Computed values

Ti9Se2 (010) [Pbam]/RuGe (100) [P213] interface; r2SCAN+rVV10 (remark: this method failed a lab check: work of separation); work of separation 2.94 J/m²
MgCeSn [I4/mmm]; r²SCAN (remark: doubtful); volume 28.1 Å³ per atom
BaPtCm2O5 [P4/mbm]; r²SCAN; distance to the next valence band of its spin 0.00 eV
C13H10Cl2O3 [P-1]; HSE; calculated band gap 3.84 eV
chalcopyrite CuAlS2, Mg-for-Al substitution (Mg_Al); r2SCAN with HSE06 band edges; transition level above valence band (0/-1) 0.12 eV; transition level below conduction band (0/-1) 3.03 eV
Au8Ge [I4/mmm]; r²SCAN; bulk modulus 139 GPa
HfSnPtTe6 [Cm]; sX-LDA; calculated band gap 0.25 eV
TaCoNi2 [Amm2]; vdW-DF2; density of states within about 0.2 eV of the Fermi level 0.418 states/eV per atom
LiSnO(AsO4) [C2/c]; r²SCAN; formation energy -1.76 eV per atom
rock-salt CdS [Fm-3m], -1% biaxial strain in the (110) plane; rVV10; lowest optical phonon at the zone centre (negative if imaginary) 122.5 cm⁻¹
orthorhombic Tl2Cd2(SO4)3; r²SCAN; nearest neighbours (S–O) 1.47 Å; nearest neighbours (Cd–O) 2.24 Å; nearest neighbours (Tl–O) 2.73 Å
Ba5GaRh2O11 [Pnma]; r²SCAN; mean Bader basin volume (Ba) 23.7 Å³; mean Bader basin volume (Ga) 8.5 Å³; mean Bader basin volume (Rh) 10.3 Å³; mean Bader basin volume (O) 14.3 Å³
Fe2MnGa [I4/mmm]; r²SCAN; net magnetic moment 0.00 μB per atom
L12 Pd3Pb; DFT-LDA (remark: doubtful: it includes the strain energy of another functional's geometry); formation energy -0.29 eV per atom [experiment: formation enthalpy -118 kJ/mol (by direct synthesis calorimetry)]
hcp Al, +0.8% uniaxial strain along [0001]; HISS; lowest optical phonon at the zone centre (negative if imaginary) 146.8 cm⁻¹
Ba5Al2S8 [Cmce]; r2SCAN+rVV10 shifted to the HSE06 gap; refractive index at long wavelengths 2.18; electronic permittivity 4.76; refractive index at 589 nm 2.26; birefringence at long wavelengths 0.016; birefringence at 589 nm 0.018; Abbe number 21
SnBr2 [Pnma]; r2SCAN+rVV10; rms displacement along one axis at 0 K (Sn) 0.051 Å; rms displacement along one axis at 0 K (Br) 0.053 Å
Zr2IrPd [P21/m]; r²SCAN; colour CIELAB (L*) 77; colour CIELAB (a*) 0.00; colour CIELAB (b*) 3; colour CIELAB (C*) 3
SrCaZnBi2 [Cmc21]; r2SCAN+rVV10 (remark: without LO-TO splitting); highest zone-center phonon frequency 230 cm⁻¹
CaMo2O4 [I-4m2], double counting: following, bands: pbesol, kelvin: 600; PBEsol+DMFT at 600 K; magnetic ions' share of the states at the poorer edge of the gap by DMFT, taken as 0 if there is no gap or a wide band sets it 0.00 %
La2YZnO [P4/mmm]; r²SCAN; electrons per atom (filled shells, Zn 3d) 10; band centre from the Fermi level (filled shells, Zn 3d) -6.67 eV; electrons per atom (filled shells, O 2p) 4.7; band centre from the Fermi level (filled shells, O 2p) -5.76 eV
Li8Pb [I4/mmm]; DFT-LDA; volume 18.5 Å³ per atom
wurtzite InP; r2SCAN+rVV10; bulk modulus 70 GPa [experiment: InP (cubic, F-43m): bulk modulus 71 GPa]
TiAl3-type VPt3; r²SCAN; lowest optical phonon at the zone centre (negative if imaginary) 109.9 cm⁻¹
SmPd2Al3 [P6/mmm]; optB88-vdW; formation energy -0.86 eV per atom
InS [C2/m]; HSE; calculated layer band gap 2.79 eV
W [Pm-3n], substitutional Si atom (Si_W) (12-fold site), 1 in 32; GGA-PBEsol (remark: doubtful); substitution energy 0.00 eV
Zr2N2S [P-3m1], neutral N vacancy, N-rich; r²SCAN; unrelaxed formation energy 3.39 eV
CaAuZnSi2 [I-4m2]; r²SCAN; permittivity at 633 nm (ε1) 3.7; permittivity at 633 nm (ε2) 16
BiGaTe [Pm]; r2SCAN+rVV10; mean on site force constant (Bi) 102 N/m; mean on site force constant (Ga) 116 N/m; mean on site force constant (Te) 106 N/m
CaCrP2O7 [P-1]; r2SCAN+U; calculated least direct gap 2.30 eV
Rb3Tl2I5 [C2/m], I vacancy, site 2c at 0 0 0.5; r2SCAN+rVV10 with HSE06 band edges; zero phonon line (hole capture at charge 0) 2.72 eV; relaxation energy (hole capture at charge 0) 0.62 eV; mean phonon energy (hole capture at charge 0) 7 meV; lower bound on the Huang Rhys factor (hole capture at charge 0) 93.7; classical barrier to nonradiative capture (hole capture at charge 0) 1.78 eV; emission peak if radiative (hole capture at charge 0) 2.10 eV